We ran a hybrid's calculation of manganese's light (HSE06 ΔSCF on r2SCAN+U's structure, scaled to measurement) on the zinc beryllium selenide Zn₃BeSe₄ [P-43m, No. 215] and found that its Mn²⁺ emission energy is 2.077 eV.
When the magnesium aluminum sulfide Mg₂Al₂S₅ [P-3m1, No. 164] is calculated with a hybrid's calculation of manganese's light (HSE06 ΔSCF on r2SCAN+U's structure, scaled to measurement), the Mn²⁺ emission energy is 1.677 eV.